Computed values

Crystal & Space group & System & Method & Remark & Result & experiment \\
\hline
K4PbF6 & R-3c & - & DFT-r2SCAN & - & CBM effective mass 2.50 m₀ & - \\
rhombohedral CrAlF$_{6}$ & R$\bar{3}$, rhombohedral & - & SevenNet-0 (machine-learned potential) & - & mean atomic volume 12.3 Å³/atom & - \\
a-Ta$_{0.68}$Al$_{0.25}$Zr$_{0.07}$O$_{2.215}$ & - & - & r2SCAN+rVV10 & a learned potential made the glass & electronic dielectric constant ε$_{el}$ 3.90; zero-frequency dielectric constant 16.4 & - \\
tetragonal LuZn$_{4}$ & I4/mmm, tetragonal & - & BEEF-vdW & - & calculated energy gap 0.00 eV & - \\
LaY15Sc4 & P4/mmm & - & DFT-r2SCAN & - & mean atomic volume 32.0 Å³/atom & - \\
CuN4S4Cl2 & Pnma & - & r2SCAN+rVV10 shifted to the HSE06 gap & - & lowest photon energy with direct absorption coefficient α$_{dir}$ ≥ 1 μm⁻¹ 2.96 eV; calculated excess of the optical onset over the energy gap 0.22 eV; lowest photon energy with direct absorption coefficient α$_{dir}$ ≥ 10 μm⁻¹ 3.01 eV; direct optical absorption coefficient α at λ = 589 nm 0.00 per μm; ideal solar cell efficiency for a 0.5 μm thick absorber with direct absorption only 4.9 % & - \\
monoclinic IrGe & P2$_{1}$/c, monoclinic & - & DFT-HSE06 & - & mean atomic volume 14.9 Å³/atom & IrGe (Pnma): volume = 15.37 Å³/atom (diffraction) \\
a-As$_{5}$S$_{30}$Si$_{15}$Te$_{50}$ & - & - & r2SCAN+rVV10 & a learned potential made the glass; the alloy has partly unmixed; its conductivities tend to be high & glass-limit thermal conductivity at room temperature from Cahill's formula 0.24 W/m·K; Cahill minimum lattice thermal conductivity κ$_{min}$ at high temperature 0.25 W/m·K; longitudinal elastic wave speed 2.18 km s⁻¹; shear-wave velocity V$_{S}$ 1.18 km s⁻¹ & - \\
rhombohedral Ba$_{3}$CeZrS$_{6}$ & R$\bar{3}$c, rhombohedral & at a temperature of 600 K & r2SCAN+rVV10 & - & median mean free path (MFP) of heat-conducting phonons 16 nm; median speed of heat-carrying phonons 2.4 km s⁻¹; median relaxation time τ of the heat carriers 6.4 ps & - \\
LaNbO4 & Cmc21 & - & DFT-r2SCAN & without LO-TO splitting & highest-frequency Γ mode without LO–TO splitting 804 cm⁻¹ & LaNbO4 (C2/c): highest zone-centre phonon = 803 cm⁻¹ (at room temperature, by Raman spectroscopy, on a polycrystal) \\
Ir$_{2}$Si on a Si(001) substrate, with Mg segregated at the interface & - & - & DFT-r2SCAN & - & interfacial energy -0.21 J/m^2 & - \\
monoclinic CaSnSiS$_{4}$ & P2$_{1}$/m, monoclinic & - & r2SCAN+rVV10 & - & EFG V$_{zz}$ (Ca) -2.31 ×10²¹ V/m²; (V$_{xx}$ − V$_{yy}$)/V$_{zz}$ at the Ca site 0.74; size of the Ca NMR quadrupolar coupling C$_{Q}$ 2.28 MHz; highest nuclear quadrupole resonance frequency of calcium 0.459 MHz; EFG V$_{zz}$ (Sn) -9.95 ×10²¹ V/m²; (V$_{xx}$ − V$_{yy}$)/V$_{zz}$ at the Sn site 0.75 & - \\
trigonal Ge$_{2}$Si$_{3}$C$_{3}$ & P3m1, trigonal & - & DFT-r2SCAN & - & lowest ω$_{opt}$(Γ) (< 0 if imaginary) 73.18 cm⁻¹ & - \\
cubic AgSnSb & F$\bar{4}$3m, cubic & +1.5% axial strain in the [001] direction & DFT (LDA) & without LO-TO splitting & highest-frequency Γ mode without LO–TO splitting 117 cm⁻¹ & - \\
orthorhombic Na$_{2}$AgCaBr$_{5}$ & Cmc2$_{1}$, orthorhombic & - & r2SCAN+rVV10 shifted to the HSE06 gap & - & refractive index for 589 nm light polarised parallel to the a-axis 1.80; real part of the refractive index for E ∥ b at 589 nm 1.82; RI at 589 nm (along c) 1.82 & - \\
LiRbNa2Se2 & P4mm & - & DFT-PBEsol & - & harmonic average of the effective mass of holes over crystal directions 0.674 m₀ & - \\
TiCl2F & Immm & - & r2SCAN+U+rVV10 & - & four-phonon scattering fraction for heat-carrying modes at room temperature from the Boltzmann transport equation with r2SCAN+U 16.3 %; Λ$_{50}$ (r2SCAN+U phonon BTE, 300 K) 12.0 nm & - \\
tetragonal BaSrTiO$_{4}$ & I4mm, tetragonal & negative charge carriers (e⁻) & HSE06 + spin-orbit coupling & - & maximum power factor per unit relaxation time (PF/τ) at room temperature 9.1 ×10¹⁰ W/(m K² s); maximum power factor per unit relaxation time (PF/τ) at 600 K 18 ×10¹⁰ W/(m K² s); maximum power factor per unit relaxation time (PF/τ) at 900 K 25 ×10¹⁰ W/(m K² s) & - \\
monoclinic Ti$_{3}$Ni$_{2}$Ga$_{4}$ & C2/m, monoclinic & - & DFT-r2SCAN & - & bulk modulus B$_{0}$ 139 GPa & - \\
orthorhombic FrCoO$_{2}$ & Cmcm, orthorhombic & - & r2SCAN+U & - & electron effective mass along c 0.71 m₀; effective mass of electrons along the crystallographic a axis 6.5 m₀ & - \\
Li2YbTa2O7 & I4/mmm & - & DFT-r2SCAN & - & calculated E$_{g}$^SOC 0.00 eV & - \\
cubic BaSrAuP & F$\bar{4}$3m, cubic & - & DFT (LDA) & without LO-TO splitting & highest-frequency Γ mode without LO–TO splitting 159 cm⁻¹ & - \\
Al3Ni2 & Immm & - & DFT-r2SCAN & - & lowest ω$_{opt}$(Γ) (< 0 if imaginary) 94.07 cm⁻¹ & - \\
tetragonal La$_{2}$SbTe & P4/mmm, tetragonal & - & r2SCAN+rVV10 & - & unscreened plasma energy of the conduction electrons 3.81 eV; ħω of the lowest plasmon 1.18 eV; width of the transparent window on the high-energy side of the plasmon 0.00 eV; α$_{s}$ (opaque sample) 63 %; T$_{vis}$ of a 10 nm film 50 %; width of the photon-energy range with hyperbolic dispersion 0.00 eV & - \\
tetragonal PbTiO$_{3}$ & - & -1% axial strain in the [100] direction & mBEEF & - & mean atomic volume 14.0 Å³/atom & unstrained PbTiO3 (P4mm): volume = 12.66 Å³/atom (90 K, diffraction) \\
monoclinic PmTb$_{3}$N$_{4}$ & P2/c, monoclinic & - & r2SCAN shifted to the HSE06 gap & 4f levels left out & calculated excess of the optical onset over the energy gap 0.20 eV; lowest photon energy with direct absorption coefficient α$_{dir}$ ≥ 10 μm⁻¹ 1.07 eV; direct optical absorption coefficient α at λ = 589 nm 22 per μm; ideal solar cell efficiency for a 0.5 μm thick absorber with direct absorption only 21.7 % & - \\
trigonal TiSnAs$_{2}$ & P$\bar{3}$m1, trigonal & nonmagnetic calculation & r2SCAN+rVV10 & - & ΔE$_{f}$ -0.47 eV/atom & - \\
CuZr4S8 & F-43m & - & DFT-r2SCAN & - & minimum plasma frequency over polarization directions 2.38 eV; middle principal plasma frequency normalised by the highest 1; planar-surface α$_{s}$ 70 %; visible light transmission (VLT) at 200 nm film thickness 0.00 %; plasmonic quality factor −ε$_{1}$/ε$_{2}$ at 555 nm 0.00; reflectance (555 nm) 37 % & - \\
trigonal Cd$_{5}$ZnSSe$_{5}$ & P3m1, trigonal & - & evGW@r2SCAN & - & calculated minimum direct band gap 1.773 eV & - \\
monoclinic Y$_{4}$Sb$_{3}$Bi & P2/c, monoclinic & - & DFT-HSE06 & - & calculated energy gap 0.00 eV & - \\
tri-alpha-PbO2-type ZnTa$_{2}$O$_{6}$ & - & interstitial Ta (Ta$_{\mathrm{i}}$) & DFT-HSE06 & further charges may be stable & (5+/3+) level relative to the valence band maximum 3.53 eV; (5+/3+) level's depth below the conduction band minimum 1.12 eV; (3+/+) level relative to the valence band maximum 4.05 eV; (3+/+) level's depth below the conduction band minimum 0.60 eV; (+/0) level relative to the valence band maximum 4.41 eV; (+/0) level's depth below the conduction band minimum 0.25 eV & - \\
Ag2MgSnSe4 & I-42m & electrons & r2SCAN + spin-orbit coupling & The undoped crystal's own electrons and holes change the coefficient by 10 μV/K or more up to 10¹⁸ per cm³ at 600 K and up to 10¹⁹ at 900 K, and the second set's often at heavier doping and lower temperature too. Those values hang on the gap, and on giving electrons and holes the same relaxation time. r2SCAN usually makes a gap too narrow. HSE06 gives these bands a gap of 0.97 eV & Seebeck coefficient (1e+18 cm⁻³ doping, 300 K) -217 μV K⁻¹; Seebeck coefficient (1e+19 cm⁻³ doping, 300 K) -78 μV K⁻¹; Seebeck coefficient (1e+20 cm⁻³ doping, 300 K) -26 μV K⁻¹ & - \\